First-principles data

With r²SCAN+rVV10, we obtain for CdPdBr5 in C2/c a formation energy of -0.6 eV/atom.

With DFT (r2SCAN), we obtain for Ca6Pd2AuN in P21/c a mean Bader charge (Ca) of 1.33 e, a mean Bader charge (Pd) of -2.03 e, a mean Bader charge (Au) of -1.83 e and a mean Bader charge (N) of -2.08 e.

With DFT (r2SCAN), we obtain for LaHfAu2Ga2 in P-6m2 an electrons per atom (filled shells, Au 5d) of 9.5, a band centre from the Fermi level (filled shells, Au 5d) of -5.41 eV, an electrons per atom (filled shells, Ga 4s) of 1.2, a band centre from the Fermi level (filled shells, Ga 4s) of -6.80 eV, an electrons per atom (filled shells, Ga 4p) of 2.5 and a band centre from the Fermi level (filled shells, Ga 4p) of -2.85 eV.

Calculations on P21/c SrBiO3(011) on 6H SiC(0001)B with r²SCAN+rVV10 yield a work of separation of 3.58 J/m² and a shortest distance across of 1.54 Å.

Calculations on Sr2Mg2Pd in C2/c with DFT (r2SCAN) yield a mean Bader charge (Sr) of 1.18 e, a mean Bader charge (Mg) of 0.33 e and a mean Bader charge (Pd) of -3.01 e.

With DFT (r2SCAN), we obtain for the (11-20) β-Cd<sub>3</sub>TeO<sub>6</sub> surface a surface energy of 0.9 J/m2.

Calculations on Ni<sub>3</sub>Cu<sub>2</sub>Si<sub>2</sub> in R-3m, rhombohedral with DFT (r2SCAN) yield a volume of 11 Å³/atom.

Calculations on Sc<sub>4</sub>S<sub>3</sub> in Cmmm, orthorhombic with DFT (r2SCAN) yield a shear modulus of 54.2 GPa, a Young's modulus of 136 GPa, a Poisson ratio of 0.26, a density of 3.42 g/cm³, a hydrostatic bulk modulus of 92.9 GPa and a universal anisotropy index of 0.45.

Calculations on LaY14Zr in P4/mmm with DFT (r2SCAN) yield a log moment slope with log volume of 0.62 and a hydrostatic bulk modulus of 40.0 GPa.

With DFT (r2SCAN), we obtain for BaZn<sub>2</sub>F<sub>7</sub> in P2<sub>1</sub>/c, monoclinic a magnetisation of 0.089 T and a spin polarisation at Fermi level of -100 %.

Calculations on the (111) rocksalt MnTe surface (half a plane of Mn termination above Te) with r²SCAN+rVV10 yield a filled surface states above valence top of 0.24 eV and a tensile surface stress averaged over directions of -1.5 N/m.

With DFT (r2SCAN), we obtain for Sr<sub>2</sub>Zn<sub>5</sub>Al<sub>3</sub> in P-4m2, tetragonal an electrons per atom (filled shells, Zn 3d) of 10, a band centre from the Fermi level (filled shells, Zn 3d) of -7.39 eV, an electrons per atom (filled shells, Al 3p) of 2.8 and a band centre from the Fermi level (filled shells, Al 3p) of -2.63 eV.

With DFT (PBEsol), we obtain for the (11-20) surface of TlMnVCl6 in P312 (9.5 Å film) a surface ionization energy of 5.3 eV.

With r²SCAN+U, we obtain for FeTaO<sub>4</sub> in I4<sub>1</sub>md, tetragonal a mean voltage with Li down to 1.5 V of 2.24 V, a capacity for Li down to 1.5 V of 267 mAh/g, a change of volume with Li down to 1.5 V of 29 % and a share of the capacity that fully reducing Fe could supply of 100 %.

Calculations on Ta35WN18 in P1 with DFT (r2SCAN) yield a formation energy of -1.0 eV/atom.

Calculations on Rb2PuBr2Cl4 in C2/m with r²SCAN+U yield a formation energy of -2.1 eV/atom.

With DFT (r2SCAN), we obtain for BaNb<sub>2</sub>O<sub>4</sub> in Pbcm, orthorhombic a mean electron effective mass of 1.50 m_e.

Calculations on BaCu3GaS4 in P3221 with hybrid DFT (HSE06) yield a calculated band gap of 2.4 eV. In the lab, BaCu3GaS4 (P3221) shows a band gap of 2.2 eV (UV-vis diffuse reflectance).

With linear response in r²SCAN, we obtain for Y<sub>2</sub>Zr<sub>6</sub>N<sub>7</sub> in Fm-3m, cubic (spin-orbit: if heavy) an electron-phonon coupling λ in r2SCAN, with any correction for spin-orbit coupling of 0.55.

Calculations on CsCrS<sub>2</sub>O<sub>8</sub> in P-3, trigonal with WC yield a largest spin moment on one atom of 2.656 μB, a magnetocrystalline anisotropy (positive for an easy axis) of 0.003 meV/atom, a magnetocrystalline anisotropy per volume (positive for an easy axis) of 0.032 MJ/m³ and an orbital moment of the most magnetic element of -0.045 μB.

With DFT (r2SCAN), we obtain for TaRuZn in Cmcm, orthorhombic a mean Bader basin volume (Ta) of 14.5 Å³, a mean Bader basin volume (Ru) of 19.4 Å³ and a mean Bader basin volume (Zn) of 12.5 Å³.

With DFT (r2SCAN), we obtain for Y<sub>2</sub>CuGa<sub>12</sub> in P4/nbm, tetragonal a mean Bader basin volume (Y) of 17.0 Å³, a mean Bader basin volume (Cu) of 14.2 Å³ and a mean Bader basin volume (Ga) of 18.9 Å³.

With DFT (r2SCAN), we obtain for ScRuSb2 in P4/nmm a colour CIELAB (L*) of 79, a colour CIELAB (a*) of 1, a colour CIELAB (b*) of 2 and a colour CIELAB (C*) of 2.

Calculations on SrInAs in P-6m2, hexagonal with revTPSS yield a density of states within about 0.2 eV of the Fermi level of 0.401 states/eV per atom and a mean Fermi velocity of 5.921 10⁵ m/s.